When cubic LiAg (Pm-3m) (using the ScAg cell parameters) is calculated with PBE+SOC (remark: doubtful), the average electron speed at the Fermi level is 9.003 10⁵ m/s.

When orthorhombic Sm4O4Se3 (Amm2) is calculated with r2SCAN, the E_form is -3.08 eV per atom.

We ran r2SCAN on orthorhombic lithium orthothiosilicate (Li4SiS4) (Pnma) and found that its calculated EP at the smallest direct gap is 0.00 eV.

When hexagonal CsNaAg2Te2 (P-6m2) is calculated with r2SCAN+rVV10, the calculated direct band gap is 0.64 eV.

When Ti3Ni4P4 (Pm) is calculated with r2SCAN, the E_form is -1.02 eV per atom.

When hexagonal cesium tin triiodide (CsSnI3) (P63) is calculated with HSE06, the E_form is -0.96 eV per atom.

We ran optB88-vdW on rock-salt zinc(II) oxide and found that its average volume per atom is 10.0 Å^3/atom. When ZnO (P63mc) is measured, the volume is 11.90 Å³/atom (298 K, diffraction).

We ran Boltzmann equation in PET-OMAD, on a structure that the potential relaxed and DFT didn't on tetragonal bismuth(III) arsenate (BiAsO4) (I41/amd) (temperature: 300) and found that its fractional contribution of the wave-like channel to κph at T = 300 K from the BTE using a machine-learning potential (MLP) is 9 %, its Γ_4ph/Γ_total of heat-carrying modes (300 K, BTE, ML potential) is 12 % and its κ-weighted median phonon MFP (MLIP, BTE, 300 K) is 16.8 nm.

When cubic ScTeI (F-43m) is calculated with r2SCAN+D4, averaged at 300 K, the ⟨mh*⟩ is 1.04 m0.

We ran HSE06 on tetragonal ScAlTaVO8 (I-4) (remark: doubtful: it includes the strain energy of another functional's geometry) and found that its mixing enthalpy with respect to I-4 Sc2TaVO8 and I-4 Al2TaVO8 is 74.36 meV/atom.

We ran PBE+D3 on GaAl2P2As (I-4m2) (remark: without LO-TO splitting) and found that its highest phonon wavenumber at q = 0 (without LO–TO splitting) is 439 cm⁻¹.

When cubic Al4SbP3 (P-43m) is calculated with PBE, the longitudinal acoustic velocity (polycrystalline average) is 6.578 km s⁻¹, the transverse acoustic velocity vT in polycrystalline form is 3.748 km s⁻¹ and the ΘD (elastic) is 436.4 K.

We ran PBEsol on TiFeRu2 (Fm-3m) and found that its ρph(300 K) along the most conductive axis is 23.91 uOhm cm, its average phonon-limited current spin polarization is -38 %, its unsigned mean current spin polarisation with phonon scattering alone is 38 % and its phonon-limited current spin polarization P, maximized over direction is 38 %.

We ran r2SCAN+U+rVV10 on orthorhombic Na2FeCl4 (Pbam) and found that its average volume per atom is 21.5 Å^3/atom.

We ran PET-MAD-S 1.6 (machine-learned potential) on cubic W3Nb (Pm-3m) and found that its minimum optical phonon frequency ω_min at the Γ point (imaginary modes negative) is 118.4 cm⁻¹.

We ran r2SCAN on tetragonal Mg4Au3Bi (P4/mmm) and found that its E_form is -0.48 eV per atom.

We ran SevenNet-l3i5+D3(BJ) (machine-learned potential) on a neutral H vacancy in a sheet of ZnH2O2 (35-atom cell, from the pure elements) and found that its defect formation enthalpy ΔHf is 2.67 eV.

When trigonal CaZn2N2 (P-3m1) is calculated with PBEsol, the minimum optical phonon frequency ω_min at the Γ point (imaginary modes negative) is 152.2 cm⁻¹, the orientation-averaged phonon thermal conductivity at 300 K is 9.439 W/mK, the lattice thermal conductivity perpendicular to the c axis at 300 K is 10.11 W/mK, the c-axis κ_lat at 300 K is 8.107 W/mK and the Tr(κL)/3 at 300 K with zero isotopic mass variance is 9.706 W/mK.

When trigonal CdHgS2 (P3m1) is calculated with HSE06, the calculated energy band gap is 0.88 eV.

When rhombohedral Ni3Fe2TiO8 (R-3m) is calculated with r2SCAN, the net magnetization is 0.29 Bohr magnetons per atom. Experiment gives Ni1.5FeTi0.5O4 (alloy, spinel, Fd-3m) a saturation moment per atom of 0.207 μB (from measurements above 20 K).

We ran r2SCAN+U on triclinic Na4Fe3F12 (P1) and found that its E_form is -2.79 eV per atom.

We ran PBEsol on Ti2CAl MAX phase and found that its density of states within about 0.2 eV of the Fermi energy is 0.341 states/eV per atom.

We ran r2SCAN on tetragonal La2YS4 (I-42d) and found that its net magnetization is 0.00 Bohr magnetons per atom.

When CuInTe2 (I-42d) (at 1.5 GPa) is calculated with LDA, the average volume per atom is 27.7 Å^3/atom. Measurements on CuInTe2 (I-42d) at ambient pressure find a volume of 29.33 Å³/atom (diffraction).